Experimentally, CsBeF3 (Pnma) has a volume of 18.54 Å³/atom (diffraction).
Q: What does hybrid DFT (HSE06) give for CsBeF3 (space group Pnma)?
A: The atomic volume is 19 A^3/atom.

Q: What does DFT (r2SCAN) give for Li2MgGeO4 (space group P2/c)?
A: The static εr is 15.

Task: estimate the vdW-DF-cx result for CsCl-type MgAu (-0.8% uniaxial strain along [001]).
Answer: resistivity–mean free path product in the basal plane 8.789 10⁻¹⁶ Ω m², out-of-plane (c-axis) ρλ product 8.765 10⁻¹⁶ Ω m², strain energy -0.231 meV/atom and tension-positive uniaxial stress 0.204 GPa

In the lab, TlSbS2 (P-1) shows a volume of 26.66 Å³/atom (diffraction).
Q: What does DFT (r2SCAN) give for weissbergite (thallium antimony sulfide) (space group P-1)?
A: The atomic volume is 28 A^3/atom.

Task: estimate the strained cells' stresses (r2SCAN) result for LiCu3O2 (space group R-3m) (temperature: 300, bands: hse06, carriers: holes, doping: 19).
Answer: longitudinal elastic constant supplied to AMSET 109 GPa

Task: estimate the DFT (r2SCAN) result for KNaBa2F6 (space group Fm-3m).
Answer: magnetic moment 0.0 μB/atom

Q: What does r2SCAN+U give for Cs4Rb3Ni2F11 (space group I4mm)?
A: The calculated electronic band gap is 5.0 eV.

Task: estimate the DFT (r2SCAN) result for ScCuZnP2 (space group P3m1).
Answer: E_f -0.8 eV per atom